First-principles data

CsNa<sub>2</sub>NbO<sub>4</sub> (space group I-42m) was studied in r²SCAN, where its volume per atom equals 17.9 Å³/atom.
Within r²SCAN, fcc Rb is found to have an elastic stiffness constant C<sub>11</sub> of 2.9 GPa, an elastic stiffness constant C<sub>12</sub> of 2.5 GPa and an elastic stiffness constant C<sub>44</sub> of 1.9 GPa.
Within r2SCAN with spin–orbit coupling, Rb2NaMnF6 (space group I4/mmm) is found to have a magnetic anisotropy energy density of 0.79 MJ/m³, a MCA energy of 0.74 meV per magnetic atom, a μ₀H_K of 6.4 T, a κ (magnetic hardness) of 3.21, an upper limit of the energy product of 19 kJ/m³ and a spin magnetisation of 0.31 T.
Within r²SCAN, Zr<sub>2</sub>GaB (space group R-3m) (biaxial ε<sub>∥</sub> = -0.5%, (11-20) plane) is found to have a cell length c of 20.27 angstrom, a density ρ of 6.205 g/cm³, an average nearest-neighbor distance of 2.512 angstrom, a shortest Zr–neighbor distance in the first coordination shell of 2.396 angstrom, a distance from zirconium to the furthest atom in its first coordination sphere of 2.407 angstrom and a strain perpendicular to the (11-20) plane of 0.333 %.
FrKCl2 (space group R-3m) was studied in r2SCAN+D3(BJ), where its lowest zone-center optical phonon frequency (negative if imaginary) equals 63.59 cm-1, its average high-frequency dielectric constant equals 2.412, its n<sub>avg</sub> (long-wavelength limit, mean over directions) equals 1.553 and its birefringence (n<sub>e</sub> − n<sub>o</sub>) equals 0.008.
Within r²SCAN, the (110) B2 ScIr surface (9.0 Å thin film) (remark: doubtful) is found to have an electron work function of 4.27 eV.
Within r²SCAN, IrCo<sub>4</sub> (space group C2/m) is found to have a net magnetization of 1.63 Bohr magnetons per atom.
Within r2SCAN+rVV10 shifted to the HSE06 gap, PuCsBr5 (space group #2) is found to have a refractive index in the long-wavelength limit of 1.97, an ε<sub>∞</sub> of 3.86, a real refractive index (589 nm) of 2.19, an optical anisotropy Δn in the long-wavelength limit of 0.126, a double refraction for 589 nm light of 0.212 and a direct optical absorption onset E<sub>onset</sub> at 1 μm⁻¹ of 2.14 eV.
CaLaZn<sub>4</sub> (space group Imm2) was studied in GGA-PBEsol, where its volume per atom equals 20.8 Å³/atom.
SrCo<sub>2</sub>SbF<sub>8</sub> (space group P-1) was studied in r2SCAN+U, where its compression modulus equals 59 GPa.
PrNi<sub>2</sub> (space group Fd-3m) was studied in r²SCAN, where its average on-site harmonic force constant for praseodymium equals 107 N/m and its average on-site harmonic force constant for nickel equals 86 N/m.
Within r²SCAN, YZrO<sub>3</sub> (space group C2) is found to have a Bader partial charge averaged over Y sites of 2.13 e, a Bader partial charge averaged over Zr sites of 2.16 e and a Bader partial charge averaged over O sites of -1.43 e.
In the lab, ZrSe2 (P-3m1) shows a smallest direct gap of 1.61 eV. ZrSe<sub>2</sub> (space group P6<sub>3</sub>mc) was studied in DFT-LDA, where its computed E<sub>g</sub> (direct) equals 1.000 eV.
Ca4SbPO (space group I4mm) was studied in r²SCAN, where its energy above the convex hull equals 5 meV per atom, its cohesive energy equals 4.32 eV atom⁻¹, its density ρ equals 3.27 g/cm³ and its ΔH<sub>f</sub> (incl. SOC) equals -1.878 eV atom⁻¹.
perovskite CaCoH<sub>3</sub> was studied in r²SCAN, where its formation energy per atom equals -0.52 eV atom⁻¹.
Within r2SCAN+rVV10, Zn<sub>5</sub>CN<sub>2</sub> (space group R-3m) is found to have a density ρ of 5.56 g/cm³, an energy relative to competing phases of 229 meV per atom, a cohesive energy of 3.07 eV atom⁻¹ and a D(E<sub>F</sub>) of 0.19 per eV per atom.
CdMnO<sub>2</sub> (space group R-3m) was studied in r2SCAN+U, where its site magnetic moment (max.) equals 4.28 Bohr magnetons, its μ<sub>0M</sub> equals 0.00 T and its energy of the lowest non-ferromagnetic order relative to the ferromagnetic state equals -18 meV per magnetic atom.
SrMnNiAs<sub>2</sub> (space group I-4m2) was studied in HSE (remark: doubtful), where its computed bandgap equals 0.00 eV.
The (001) surface of RhPtIn4 (space group P4/mmm) (ending in Pt over 2 In) was studied in r²SCAN, where its electron work function equals 4.58 eV.
Within r²SCAN, the (21-31) SmCdGa surface (space group P-62m) is found to have a surface energy per unit area of 1.22 J/m^2.
Within r2SCAN with HSE06 band edges, a Cr-for-Si substitution in barium tetragermanate-type BaSi<sub>4</sub>O<sub>9</sub> (space group P321) (6g site at (0.15, 0.66, 0.41)) is found to have a (−/2−) thermodynamic transition level above the valence band edge of 5.43 eV and a (−/2−) thermodynamic transition level below the conduction band edge of 1.02 eV.
Within r²SCAN, Sc2TiAl3 (space group Imma) is found to have a molecular-field ordering temperature of 314 K, a Θ<sub>CW</sub> of 207 K, a total magnon bandwidth W<sub>mag</sub> of 212 meV and a maximum magnon velocity of 37 km/s.
Measurements on KCuO2 (Cmcm) find a volume of 17.33 Å³/atom (diffraction). Within a learned potential, on a structure that the potential relaxed and DFT didn't, KCuO<sub>2</sub> (space group Pnma) is found to have a V<sub>MLIP</sub> (MLIP-relaxed geometry, not DFT-relaxed) of 17.58 Å³/atom, a MLIP formation energy (MLIP-relaxed structure, no DFT relaxation) of -1.111 eV atom⁻¹ and a machine-learned force field energy above the hull of competing phases (MLFF-optimised geometry, not optimised by DFT) of 24 meV per atom.
HfTaNiSi<sub>2</sub> (space group C2/m) was studied in r²SCAN, where its avg. Im ε<sub>inter</sub> for λ from 800 to 2500 nm equals 28.